Simulation summary

According to r2SCAN+U, BiCr2TiO8 (Cmmm) has a NN Cr–O separation of 1.92 angstrom, a NN Ti–O separation of 1.95 angstrom and a NN Bi–O separation of 2.06 angstrom.
According to r2SCAN with HSE06's shift, amorphous Si50Al32Li18 oxide (remark: a learned potential made the glass) has a calculated E_Tauc of 6.542 eV and a refractive index (633 nm) of 1.511.
According to PET-OMat-S (machine-learned potential), MnS4Y2 (Fd-3m, no. 227) (+1% uniaxial deformation along [001]) has a V/N of 24.4 Å³ per atom.
According to PBEsol+DMFT, AsCoSc2 (Amm2, no. 38) ((010)-plane biaxial strain: -1.2%) has a calculated band-gap energy of 0.00 eV.
At the r²SCAN level, orthorhombic Gd2O5Ti (remark: the magnetic order is undecided) shows a site magnetic moment (max.) of 6.87 μB, a Js of 0.00 T and an energy gain of the FM state over the most stable alternative spin configuration of -3 meV per magnetic atom.
At the r2SCAN+SOC level, O6ScVY2 (R3, no. 146) shows an orbital magnetic moment of vanadium with spins along the b axis of -0.036 μB.
According to r²SCAN, 193Ir Mössbauer spectroscopy of IrMg3Pd2Sn3 (P-62m, no. 189) has an isomer shift (IS) at the Ir site relative to Ir metal of -0.31 mm/s.
According to r²SCAN, Ca2GePd (Amm2, no. 38) has a colour parameter L* of 76, a CIE 1976 a* coordinate of 3, a color parameter b* of 8 and a chroma in the CIE L*a*b* colour space of 9.
At the r²SCAN level, MgCd2S2Te (Imm2) shows a calculated band-gap energy of 1.56 eV.
According to optB86b-vdW, CsO6Os2 (Fd-3m, no. 227) has a net magnetization of 0.00 μ_B/atom.
At the r²SCAN level, Magnéli phase O17V9 (+1.5% biaxial strain in (001), no Poisson relaxation) shows a spin polarization P close to the Fermi level of 99.88 % and a ⟨σ∥⟩ (tension positive) of 7.044 GPa.
At the RPA@r2SCAN level, SeSn (P63/mmc, no. 194) (remark: doubtful: it includes the strain energy of another functional's geometry) shows a ΔEf of -0.34 eV per atom. As measured, SeSn (Pnma) has a formation enthalpy of -21.7 kcal/mol (298 K, hot-zone calorimetry).
At the HSE06+SOC level, holes in Li2B6O9F2 (Cc) (remark: The holes are so heavy that they may hop rather than move in bands, which the calculation assumes) shows an absolute Seebeck coefficient S(T = 900 K) at doping level N = 1e+18 cm⁻³ of 792 μV/K, an absolute Seebeck coefficient S(T = 900 K) at doping level N = 1e+19 cm⁻³ of 594 μV/K, an absolute Seebeck coefficient S(T = 900 K) at doping level N = 1e+20 cm⁻³ of 395 μV/K and an absolute Seebeck coefficient S(T = 900 K) at doping level N = 1e+21 cm⁻³ of 194 μV/K.
According to PBEsol, C2CuN3 (Pnma, no. 62) (at 8 gigapascals) (remark: doubtful) has an electron effective mass m* of 0.79 m₀.
At the BLYP level, a Pt atom occupying a Fe lattice site in CuAl2-type FeGe2 (1 in every 8 substituted) shows a density of states N(E) averaged over approximately EF ± 0.4 eV of 0.535 states/eV per atom, a spin polarization P close to the Fermi level of -19.91 %, a net spin magnetic moment per cell of 7.935 μB and a largest on-site spin moment of 1.635 μB.
At the r²SCAN level, Al6GaZn5 (C2/m, no. 12) shows a Vzz(Ga) of -3.16 ×10²¹ V/m², a (Vxx − Vyy)/Vzz at the Ga site of 0.00, an unsigned quadrupole coupling constant (QCC) of Ga of 13.1 MHz and a frequency of the uppermost Ga NQR line of 6.54 MHz.
According to r²SCAN, Fe3Al (R-3m) has a Js of 1.81 T and an electron spin polarisation at εF of -34 %. In experiments on Fe3Al (Fm-3m), the saturation magnetisation is 1.4 T.
According to HSE06+SOC, p-type transport in ordered CdTe0.5Se0.5 (I-42d, no. 122) has an absolute Seebeck coefficient S(T = 600 K) at doping level N = 1e+18 cm⁻³ of 583 μV/K, an absolute Seebeck coefficient S(T = 600 K) at doping level N = 1e+19 cm⁻³ of 387 μV/K, an absolute Seebeck coefficient S(T = 600 K) at doping level N = 1e+20 cm⁻³ of 203 μV/K and an absolute Seebeck coefficient S(T = 600 K) at doping level N = 1e+21 cm⁻³ of 73 μV/K.
According to r2SCAN+rVV10, Cs3GeTe3 (C2/c, no. 15) has a V/N of 43.5 Å³ per atom. In the lab, it shows a volume of 43.44 Å³/atom (diffraction).
According to r²SCAN, ZnP2S6 (C2/c) (at 300 K) has a frequency ω at which the normalized cumulative κL reaches 50% of 39 1/cm and a frequency ω at which the normalized cumulative κL reaches 90% of 121 1/cm.
According to r²SCAN, CoIrTe6 (R-3, no. 148) has a colour parameter L* of 82, a CIE 1976 a* coordinate of -2, a color parameter b* of 2 and a chroma in the CIE L*a*b* colour space of 4.
According to r2SCAN shifted to the HSE06 gap, CuAuF4 (P-1) has a direct-transition absorption onset at α = 1 × 10⁴ cm⁻¹ of 2.87 eV, a calculated absorption onset energy minus bandgap of 0.21 eV, a direct-transition absorption onset at α = 10 × 10⁴ cm⁻¹ of 2.94 eV, a direct contribution to the absorption coefficient at 589 nm of 0.00 per μm and a theoretical maximum power conversion efficiency of a 0.5 μm thick solar cell from direct absorption of 5.6 %.
At the r²SCAN level, Pt2AuZn4 (R-3m) shows a bulk elastic modulus of 142 GPa.
According to HSE06, a Te self-interstitial in AlGaTe3 (Cc, no. 9) has a double donor level (2+/+) above Ev of 0.23 eV, a double donor level (2+/+) below Ec of 1.18 eV, a donor level (+/0) above Ev of 0.28 eV and a donor level (+/0) below Ec of 1.12 eV.
According to PBEsol, Cd7Se3Te4 (R3m, no. 160) (with the lattice vectors of Hg7Se3Te4) (remark: without LO-TO splitting) has a highest optical phonon frequency at Γ of 186 1/cm.
According to r2SCAN+rVV10, R-3m TlSbTe2(0001) on F-43m GaAs(111)B has a separation work of 0.500 J/m², a shortest interatomic distance across the interface of 2.72 angstrom and an interfacial dipole of -1.23 eV.
According to SOGGA, Ca5Ir2O12Sr (P1, no. 1) has a largest on-site spin moment of 1.559 μB.
According to r²SCAN, LaY11 (P6/mmm, no. 191) has a bulk elastic modulus of 37 GPa.
According to r²SCAN, Ca2CuGe4Mn3(100) surface (P-4m2, no. 115) (top layer CaMn2Ge2, then CaMnCuGe2) has a WF of 3.96 eV.
According to r2SCAN with HSE06 band edges, the Si(001)–Ti2Ga interface (remark: this method failed its lab check) has a Schottky barrier to the conduction band of 0.24 eV and a Schottky barrier to the valence band of 0.88 eV.
At the r²SCAN level, MnRb2S4Sn (I-42m, no. 121) shows a largest on-site spin moment of 4.419 μB.
At the r²SCAN level, AgAu4ClI4 (I212121, no. 24) shows a net magnetization of 0.00 μ_B/atom.